Simulation summary

Crystal  Space group  Case  Method  Remark  Result  experiment
YInSe2  R-3m  electrons  r2SCAN + SOC  The undoped crystal's own electrons and holes change the coefficient by 10 μV/K or more up to 10¹⁸ per cm³ at 900 K, and the second set's often at heavier doping and lower temperature too. Those values hang on the gap, and on giving electrons and holes the same relaxation time. r2SCAN usually makes a gap too narrow. HSE06 gives these bands a gap of 1.15 eV  peak thermoelectric power factor per relaxation time at 300 K 27 ×10¹⁰ W/(m K² s); peak thermoelectric power factor per relaxation time at 600 K 66 ×10¹⁰ W/(m K² s); peak thermoelectric power factor per relaxation time at 900 K 110 ×10¹⁰ W/(m K² s)  -
Cr$_2$Ge$_4$MgO$_{12}$  C2  -  r2SCAN+U and HSE06  -  max. longitudinal piezo coefficient e 0.42 C/m²; longitudinal piezoelectric d constant maximised over direction 6.8 pC/N; max. shear d coefficient 19.5 pC/N; magnitude of d$_h$ 2.6 pC/N; effective g$_{33}$ along the optimum direction 80.4 mV m/N; largest electromechanical coupling k_t² 1.2 %  -
Ba$_2$Cu$_2$Rh  R-3m  -  r2SCAN+rVV10  -  free-carrier plasma energy without interband screening 2.97 eV; lowest principal unscreened plasma frequency 2.92 eV; lowest plasmon energy 7.05 eV; plasmonic figure of merit −ε′/ε″ at 633 nm 0.03; total solar absorptance of an opaque surface 48 %; luminous transmittance T$_{lum}$ for a 10 nm thin film 42 %  -
chalcopyrite As$_2$SnZn  -  geometry optimized at the r²SCAN+rVV10 level  G₀W₀@HSE06  -  computed bandgap 0.90 eV  band gap 0.7 eV
Al$_3$NP$_2$  P6$_3$mc  -  PET-MAD-S 1.6 (machine-learned potential)  -  atomic volume 16.9 Å³/atom  -
Br$_6$LiLuTl$_2$  P2$_1$/c  -  r2SCAN+rVV10  -  ΔE$_f$ -1.57 eV per atom  -
Ca$_3$In$_3$RuSn$_2$  P-62m  -  r2SCAN  -  tin 5s occupation number per atom 1.5; occupied Sn 5s band center relative to the Fermi level -7.26 eV; tin 5p occupation number per atom 3.5; occupied Sn 5p band center relative to the Fermi level -1.94 eV  -
BiFeO$_3$  C2/m  -  r2SCAN+U  -  hull distance 15 meV per atom; crystal density 8.42 g/cm3; energy of formation including the spin-orbit interaction -1.431 eV per atom  BiFeO3 (rhombohedral R3c): density 8.33 g/cm³ (powder, X-ray density, XRD Rietveld)
LaZn$_4$Zr  P6/mmm  -  r2SCAN  -  mean Bader basin volume V$_{Bader}$ of La 25.4 Å³; mean Bader basin volume V$_{Bader}$ of Zr 15.7 Å³; mean Bader basin volume V$_{Bader}$ of Zn 20.0 Å³  -
CdPb$_3$Se$_4$  I4/mmm  -  MACE-MPA-0 (machine-learned potential)  -  G$_{Hill}$ 21.75 GPa; Hill-averaged Young's modulus 56.07 GPa; elastic stiffness c11 89.89 GPa; elastic stiffness c12 15.96 GPa; elastic stiffness c13 21.64 GPa; elastic stiffness c33 101.1 GPa  -
YNi$_2$(111) on top of TiSi$_2$(010) (Fddd)  -  -  r2SCAN+rVV10  -  separation work 3.61 J m⁻²; smallest cross-interface atomic separation 2.34 angstrom; Φ(YNi$_2$) − Φ(TiSi$_2$) -1.92 eV  -
V2PSe2  R-3m  -  PBEsol+DMFT  -  maximum PM-phase persistent d-shell moment 0.501 Bohr magnetons; largest instantaneous d-shell magnetic moment 1.926 Bohr magnetons; effective mass enhancement 1.498  -
C$_{19}$H$_{16}$BrOP  P2$_1$  -  r2SCAN+rVV10  -  energy offset between the first and second valence bands 0.00 eV  -
NiSnZr$_2$  P2$_1$/m  -  r2SCAN  -  computed bandgap 0.00 eV  -
As$_4$GeS$_3$Y$_8$  R-3m  -  r2SCAN  -  elastic tensor component C$_{11}$ 158 GPa; elastic tensor component C$_{12}$ 40.9 GPa; elastic tensor component C$_{13}$ 53.9 GPa; elastic tensor component C$_{33}$ 143 GPa; elastic tensor component C$_{44}$ 71.1 GPa; elastic tensor component C$_{14}$ -18.1 GPa  -
LiYbGa  P-6m2  -  MACE-MPA-0 (machine-learned potential)  -  elastic stiffness c44 14.43 GPa; Poisson's ratio (Hill) 0.277; polycrystalline P-wave velocity 2.945 km/s; speed of sound (shear waves, polycrystal) 1.636 km/s; Debye temperature (elastic) 191.9 K  -
tetragonal HfO$_2$  -  point defect V$_\text{Hf}$, at the defect's most favorable μ limit  r2SCAN with HSE06 band edges  -  defect formation energy of the +2 charge state for E$_F$ at the valence band edge 3.71 eV; defect formation energy of the +1 charge state for E$_F$ at the valence band edge 4.61 eV; defect formation energy of the -1 charge state for E$_F$ at the valence band edge 7.53 eV; defect formation energy of the -4 charge state for E$_F$ at the valence band edge 12.85 eV  -
CoPd$_2$Se$_2$  Ibam  (010) surface, top layer Se, then Pd  r2SCAN  -  sphere-integrated magnetic moment of the topmost cobalt atoms 1.31 Bohr magnetons  -
In$_2$La$_{13}$  P-1  -  r2SCAN  -  atomic volume 36.5 Å³/atom  -
paralstonite Ba$_{0.5}$Ca$_{0.5}$CO$_3$  -  point defect Ca$_\text{i}$  HSE06  further charges may be stable  (2+/0) CTL above the VBM 3.81 eV; (2+/0) CTL below the CBM 2.29 eV  -
Cl$_3$Cs$_2$O$_3$Re  Pnma  -  r2SCAN+rVV10  -  cesium 5p occupation number per atom 6.0; centroid of the occupied Cs 5p PDOS (E$_{VBM}$ = 0) -6.02 eV; rhenium 5d occupation number per atom 4.0; centroid of the occupied Re 5d PDOS (E$_{VBM}$ = 0) -4.85 eV; oxygen 2p occupation number per atom 4.6; centroid of the occupied O 2p PDOS (E$_{VBM}$ = 0) -3.06 eV  -
BaNi$_2$P$_2$  Fddd  -  r2SCAN  -  mean net atomic charge of Ba from Bader analysis 1.29 e; mean net atomic charge of Ni from Bader analysis 0.05 e; mean net atomic charge of P from Bader analysis -0.69 e  -
chalcopyrite CuInS$_2$  I-42d  point defect Nb$_\text{In}$, 1 of 8 replaced  r2SCAN  -  energy of substitution 0.33 eV  -
ordered Hg$_{0.6}$Zn$_{0.4}$S$_{0.8}$Te$_{0.2}$  R3m  -  HISS  -  computed minimum direct band gap 0.851 eV; reciprocal of the direction-averaged inverse hole effective mass 0.291 m_e  -
Ta(110)/LiTaO$_3$(10−10) interface  -  -  r2SCAN+rVV10  this method failed a lab check: a work of adhesion's change between two substrates  ideal work of separation (W$_{sep}$) 2.23 J m⁻²; work of adhesion (lesser of the work of separation and twice the metal surface energy) 2.23 J m⁻²; contact angle θ 103 deg  -
FeO$_6$Y$_3$  Cmc2$_1$  -  HSE06  -  magnitude of the largest Fe magnetic moment within atomic spheres 3.77 Bohr magnetons; magnitude of the largest O magnetic moment within atomic spheres 0.18 Bohr magnetons  -
BiEu$_2$O$_6$V  Cmc2$_1$  -  r2SCAN  -  ΔE$_f$ -2.68 eV per atom  -
P312 SrGeTeO6(0001) on R-3 ZnTiO3(0001)  -  -  r2SCAN+rVV10 with HSE06 band edges  -  valence-band offset (SrGeTeO$_6$ minus ZnTiO$_3$) -1.07 eV; conduction-band offset (SrGeTeO$_6$ minus ZnTiO$_3$) -0.588 eV  -
Hg4SSeTe2  I-4  +1.6% biaxial strain in the (100) plane  PBEsol  -  strain energy 1.649 meV per atom; avg. in-plane stress (+ = tension) 0.583 GPa  -
CsHgBi  P21/m  -  r2SCAN  -  crystal density 6.41 g/cm3; crystal binding energy relative to isolated atoms 1.50 eV per atom  -
Ba$_2$PdSr  Pnma  -  r2SCAN  -  atomic volume 43.9 Å³/atom  -
calcite-type BO$_3$V  -  -  r2SCAN+U  -  atomic volume 9.0 Å³/atom  volume 8.64 Å³/atom (diffraction)